First-principles data

DFT (r2SCAN) run on SrNi3O6 [C2/m] (remark: the magnetic order is undecided) finished: net magnetic moment = 0.2 μB per atom
DFT (r2SCAN) run on Ca5V4O9 [#139] finished: formation energy = -2.7 eV per atom
r²SCAN+rVV10 run on NbGeAs [P4/nmm] finished: computed band gap = 0.0 eV
DFT (PBE) run on LaRuSi [#109] finished: volume = 22 Å³ per atom [observed: LaRuSi (P4/nmm): volume = 20.92 Å³/atom (diffraction)]
r²SCAN+U run on CsFeZrF7 [#63] finished: formation energy = -3.5 eV per atom
DFT (r2SCAN) run on Sr2Pt2InH2 [#15], no spin finished: volume = 19 Å³ per atom
RPBE run on GeSi3 [#42], -1% uniaxial strain along [100] finished: volume = 23 Å³ per atom
optB88-vdW run on CsRhSb [#129] finished: formation energy = -0.4 eV per atom
DFT (r2SCAN) run on hexagonal close-packed zinc finished: density of states within about 0.4 eV of the Fermi level = 0.172 states/eV per atom
DFT (PBE) run on Pb3WO6 [#4] finished: density = 9.15 g/cm³, energy above competing phases = 65 meV/atom, cohesive energy = 5.15 eV/atom
SevenNet-0 (machine-learned potential) run on TiNi2B [#225] finished: lowest optical phonon at the zone centre (negative if imaginary) = 139.7 cm⁻¹
r²SCAN+rVV10 run on NaNi2As2 [#139] finished: density = 6.09 g/cm³, cohesive energy = 3.81 eV/atom, states at Fermi level = 0.547 per eV per atom
DFT (LDA) run on Al3Ag [P4/mmm] (remark: doubtful) finished: mean Fermi velocity = 9.544 10⁵ m/s
DFT (r2SCAN) run on Mg2AlB2 [#166] finished: bulk modulus = 95 GPa
DFT (PBEsol) run on AlB2N2P [P3m1], -0.75% biaxial strain in the (0001) plane finished: lowest optical phonon at the zone centre (negative if imaginary) = 163.7 cm⁻¹
DFT (PBE) run on MgZnSe2 [R-3m] finished: volume = 20 Å³ per atom
DFT (r2SCAN) run on Cs4CoO2I [#71] finished: formation energy = -1.2 eV per atom
DFT (PBE) run on TlGaF4 [#140] finished: density = 6.15 g/cm³, energy above competing phases = 6 meV/atom, cohesive energy = 3.91 eV/atom
PET-OMat-S (machine-learned potential) run on W2VN3 [P-6m2] finished: bulk modulus = 337 GPa
r²SCAN+rVV10 run on Mn2CoH5O [#107] finished: net magnetic moment = 0.0 μB per atom
r²SCAN+rVV10 run on Rb2BeTiO4 [Cm] finished: formation energy = -2.7 eV per atom
DFT (r2SCAN) run on LiMgBeH5 [P-1] finished: volume = 9 Å³ per atom
DFT (r2SCAN) run on HfTa2C2 [R-3m] finished: phonon-limited resistivity at 300 K along the best direction in r2SCAN = 12.32 μΩ cm, ratio of the highest to the lowest resistivity by direction in r2SCAN = 1.04, phonon-limited resistivity at 77 K by Ziman's formula in r2SCAN = 1.41 μΩ cm, rise of the phonon-limited resistivity with temperature at 300 K in r2SCAN = 0.45 % per K, Drude lifetime of the electrons at 300 K = 22.4 fs, plasma energy in r2SCAN = 4.18 eV
DFT (r2SCAN) run on La3CdO [#221] finished: volume = 26 Å³ per atom
derived from G₀W₀@HSE06 run on NaSnN [P63mc], start: HSE06 finished: widening of HSE06's gap by G0W0 = 0.40 eV
DFT (PBEsol) run on ZrWC [P3m1] (remark: doubtful) finished: resistivity from phonons at 300 K (in the basal plane) = 137.1 μΩ cm, resistivity from phonons at 300 K (along c) = 159.1 μΩ cm, electron-phonon coupling constant λ = 0.467, electrons' mean free path at 300 K = 2.413 nm
DFT (PBE) run on Ti2AsO [P63/mmc] finished: density = 5.89 g/cm³, energy above competing phases = 197 meV/atom, cohesive energy = 5.71 eV/atom, states at Fermi level = 0.55 per eV per atom
DFT (r2SCAN) run on LiNbRhTl [#216] finished: density = 10.53 g/cm³, energy above competing phases = 135 meV/atom, cohesive energy = 4.10 eV/atom
DFT (LDA) run on LiYS2 [#166] finished: hole mass (harmonic mean over directions) = 0.827 m_e
DFT (r2SCAN) run on AlB2-type zirconium diboride finished: volume = 10 Å³ per atom [observed: volume = 10.18 Å³/atom (diffraction)]
PET-OMat-S (machine-learned potential) run on Mo3Al5 [P4/mmm] (remark: doubtful: the cell is unstable against strain in DFT) finished: elastic constant C11 = 155.1 GPa, elastic constant C12 = 196.0 GPa, elastic constant C13 = 107.6 GPa, elastic constant C33 = 206.1 GPa, elastic constant C44 = 70.24 GPa
hybrid DFT (HSE06) run on K2Ta2NiAs4 [C222] finished: computed band gap = 1.0 eV